DFT results

MnTe₃Y in P2₁/m | HSE06 hybrid DFT | calculated electronic band gap: 0.0 eV
magnesium tetraboride in Pnma | HSE06 hybrid DFT | calculated electronic band gap: 0.7 eV
TaVSi in Imma | PBEsol+DMFT | calculated electronic band gap: 0.0 eV
LiAg5Cl8 in I-4 | HSE06 hybrid DFT | calculated electronic band gap: 0.0 eV
WMoO4 in P-1 | r2SCAN meta-GGA | calculated electronic band gap: 0.0 eV
Co2MnSn in Fm-3m | r2SCAN meta-GGA | calculated electronic band gap: 0.0 eV
AsF₁₀K₂Sb in P1̄ | HSE06 hybrid DFT | calculated electronic band gap: 5.0 eV
C₁₂H₁₅Cl₂O₄P in P2₁ | HSE06 hybrid DFT | calculated electronic band gap: 5.1 eV
tetragonal potassium niobate, under uniaxial strain of -1.5% in the [001] direction | DD-RSH-CAM | calculated electronic band gap: 3.9 eV
Ag₃AuSe₂ in R32, under uniaxial strain of -2% in the [112̄0] direction | HSE06 hybrid DFT | calculated electronic band gap: 0.6 eV; vs measured: unstrained Ag3AuSe2 (I4132): band gap 0.9 eV (powder, diffuse reflectance)
BeS₂Zn in Cm | HSE06 hybrid DFT | calculated electronic band gap: 4.5 eV
4H-tin disulfide, pressure: 8 GPa | DD-RSH-CAM | calculated electronic band gap: 1.6 eV; vs measured: SnS2 (4-layer polytype, P63mc) at ambient pressure: band gap 2.22 eV (optical absorption)